Calculated properties

## P63/mcm Zr5Si3(0001) on P-3m1 Ge2As2Te5(0001)
r2SCAN+rVV10 results
remark: this method failed a lab check: work of separation
work of separation: 2.59 J/m²

## Li5PuO5 (C2/m, no. 12)
DFT-r2SCAN results
nearest neighbours (Li–O): 1.92 Å
nearest neighbours (Pu–O): 2.07 Å

## LiFe2OF5 (Pc)
r2SCAN+U shifted to the HSE06 gap results
refractive index at long wavelengths: 1.70
electronic permittivity: 2.87
refractive index at 589 nm: 1.74
birefringence at long wavelengths: 0.125
birefringence at 589 nm: 0.150
Abbe number: 22

## a-HfO2, Hf vacancy defect
DFT-HSE06 results
remark: this method failed its lab check; a learned potential made the glass
standard deviation over sites of the transition level above valence band (-2/-3): 0.24 eV
standard deviation over sites of the transition level above valence band (-3/-4): 0.11 eV
standard deviation over sites of the transition level above valence band (-2/-4): 0.16 eV

## Ba2YNbO6 (C2/m, no. 12)
DFT-r2SCAN results
distance to the next valence band: 0.01 eV

## hexagonal AgCoO2 (0001) on top of foordite SnNb2O6 (100)
r2SCAN+rVV10 with HSE06 band edges results
valence offset (film less substrate): 0.491 eV
conduction offset (film less substrate): 0.805 eV

## β-Ba2TiO4 (10-1) on top of rhombohedral RbErO2 (10-14)
r2SCAN+rVV10 with HSE06 band edges results
remark: 4f levels left out
valence offset (film less substrate): -1.39 eV
conduction offset (film less substrate): -0.71 eV

## ordered Ge0.75Si0.25 (Pmma, no. 51), biaxially strained by +3% in the (010) plane
GFN1-xTB (tight binding) results
computed band gap: 0.0 eV

## Mn5Ge3 (P63/mcm, no. 193)
r2SCAN+DMFT at 600 K with a fixed double counting, paramagnetic results
paramagnet's gap by DMFT: 0.0 eV
largest instantaneous local moment along one axis by DMFT: 3.35 μB
paramagnet's largest lasting local moment along one axis by DMFT: 3.07 μB
experiment: band gap 0 eV (metallic, no gap)

## Zr3MnB7 (Cmcm, no. 63)
DFT-r2SCAN results
states at the Fermi level: 0.21 per eV per atom

## RbPbLaBr6 (P-31c)
DFT-HSE06 results
computed least direct gap: 5.12 eV
computed band gap with spin-orbit coupling: 4.23 eV
computed least direct gap with spin-orbit coupling: 4.23 eV

## GeSn4C (Cm, no. 8), at p = 3 GPa
DFT-PBEsol results
lowest optical phonon at the zone centre (negative if imaginary): 15.61 cm⁻¹

## RbOH (Cmc21, no. 36), conduction electrons
r2SCAN+SOC results
Seebeck coefficient at 600 K (doping 1e+18 per cm³): -470 μV/K
Seebeck coefficient at 600 K (doping 1e+19 per cm³): -275 μV/K
Seebeck coefficient at 600 K (doping 1e+20 per cm³): -107 μV/K

## Y2ZnS4 (Pnma, no. 62), H interstitial defect, growth conditions most conducive to defect formation
r2SCAN with HSE06 band edges results
remark: further charges may be stable
formation energy with Fermi level at valence band top (charge +1): -0.30 eV
formation energy with Fermi level at valence band top (charge -1): 3.82 eV

## TiV4Ru5 (P4/mmm)
r2SCAN+SOC results
spin magnetisation: 0.27 T

## As4Se3 (R-3m)
r2SCAN+rVV10 results
bulk modulus: 39 GPa

## ordered Ba2NI0.5Br0.5 (R-3m, no. 166)
r2SCAN+rVV10 results
electron density of states mass: 1.4 m_e
effective density of conduction states at 300 K: 4e+19 per cm³
distance to the next conduction band: 0.22 eV
hole mass: 2.0 m_e
hole density of states mass: 4.8 m_e
effective density of valence states at 300 K: 2.6e+20 per cm³

## CsPdRu2O8 (C2/m, no. 12)
DFT-HSE06 results
computed least direct gap: 1.17 eV

## Hf3Sn (Pm-3n)
r2SCAN-L results
density of states within about 0.4 eV of the Fermi level: 1.110 states/eV per atom

## SrMoF6 (C2/m)
BLYP results
remark: doubtful: it includes the strain energy of another functional's geometry
formation energy: -3.2 eV/atom

## ZnBeTe2 (Cm), at 600 K
r2SCAN+rVV10 results
cubic forces at classical thermal displacements percent of harmonic: 28
four phonon percent of heat carrying phonons scattering: 19
tunnelling percent of conductivity: 1

## NaPbBrF2 (P4mm)
DFT-r2SCAN results
electron mass (in the ab plane): 0.42 m_e
electron mass (along c): 1.0 m_e

## beta-Ga2O3, oxygen–gallium divacancy (Vac_O–Vac_Ga)
DFT-HSE06 results
remark: v_Ga–v_O can rearrange into a lower defect; v_Ga can rearrange into a lower defect
binding energy (positive if they attract) (Fermi level at the conduction band's bottom): 0.68 eV
binding energy (positive if they attract) (between neutral defects): 5.30 eV

## Mg2CdZnO4 (I-42m), Al on Mg's site, in the growth that favours it most
r2SCAN with HSE06 band edges results
remark: further charges may be stable
formation energy with Fermi level at valence band top (charge +1): -2.51 eV
formation energy with Fermi level at valence band top (charge 0): 0.41 eV

## Hg(NO3)(OH) (P21/c, no. 14), holes
r2SCAN+SOC results
remark: The holes are so heavy that they may hop rather than move in bands, which the calculation assumes
Seebeck coefficient at 600 K (doping 1e+18 per cm³): 836 μV/K
Seebeck coefficient at 600 K (doping 1e+19 per cm³): 638 μV/K
Seebeck coefficient at 600 K (doping 1e+20 per cm³): 439 μV/K
Seebeck coefficient at 600 K (doping 1e+21 per cm³): 243 μV/K

## CsNaSrCl4 (P21/m, no. 11)
r2SCAN+rVV10 results
nearest neighbours (Na–Cl): 2.59 Å
nearest neighbours (Sr–Cl): 2.88 Å
nearest neighbours (Cs–Cl): 3.31 Å

## RbReO3S (P21/c, no. 14)
DFT-r2SCAN results
distance to the next valence band: 0.00 eV

## KRhSe2 (R-3m, no. 166), (11-20) face, 9.6 Å thick film
TASK results
surface ionization energy: 3.4 eV

## MgAg2SnTe4 (I-4, no. 82), substitutional Cu impurity at the Ag site (site 2 of 2), substituted fraction x = 1/8
BLYP results
remark: doubtful: it includes the strain energy of another functional's geometry
substitution energy: 0.2 eV

## LaMnSbO6 (P312, no. 149), biaxially strained by -1% in the (10-10) plane
MACE-MPA-0 (machine-learned potential) results
energy relative to the unstrained cell: 1.777 meV/atom
mean in-plane stress, positive in tension: -2.124 GPa

## Tl3Zn2PdF9 (P-3m1, no. 164)
DFT-r2SCAN results
electron density of states mass: 8.3 m_e
effective density of conduction states at 300 K: 5.9e+20 per cm³
distance to the next conduction band of its spin: 0.09 eV
hole mass: 1.7 m_e
hole density of states mass: 3.1 m_e
effective density of valence states at 300 K: 1.4e+20 per cm³

## Ba2GeP2 (P21/c, no. 14), Ba vacancy defect, Wyckoff site 4e at 0.48, 0.66, 0.1, growth conditions giving the lowest defect formation energy
r2SCAN+rVV10 with HSE06 band edges results
formation energy with Fermi level in mid gap: 1.63 eV